Simulation summary

When unstrained CaO4Ti2 (Cmcm) is measured, the volume is 10.87 Å³/atom (diffraction). According to r2SCAN, CaO₄Ti₂ [Cmcm] ((001) plane strained biaxially by -0.5%) has a volume of 10.7 A^3/atom.
At the r2SCAN level, Ca₈Mg₂Zn [C2/m] shows a reflectivity (450 nm) of 55 %, a reflectivity (550 nm) of 63 %, a reflectivity (633 nm) of 72 % and a reflectivity (650 nm) of 72 %.
At the HSE06 level, scheelite-type zirconium germanate shows a lowest zone-centre optic mode frequency (negative when imaginary) of 170.8 1/cm.
At the r2SCAN level, Ag₂HgSeSiTe₃ [P1] (remark: doubtful) shows a m_h* (harmonic average over directions) of 0.357 m0.
At the PBEsol level, Sc2AuAl3 [Pmm2] shows a volume of 18.1 A^3/atom.
According to r2SCAN, InNbO₃ [R3m] (remark: without LO-TO splitting) has an ω_max(Γ) of 606 1/cm.
At the r²SCAN+rVV10 level, Cs3Sc3NpS8 [R-3m] shows a Np-projected spin moment magnitude from a calculation with spin-orbit coupling of 2.76 μ_B.
According to r²SCAN+rVV10, As₃Se₄TeY₈ [R3̄m] has a width of the hyperbolic frequency range of 0.00 eV and an average interband dielectric loss factor ε″ over the 800–2500 nm band of 12.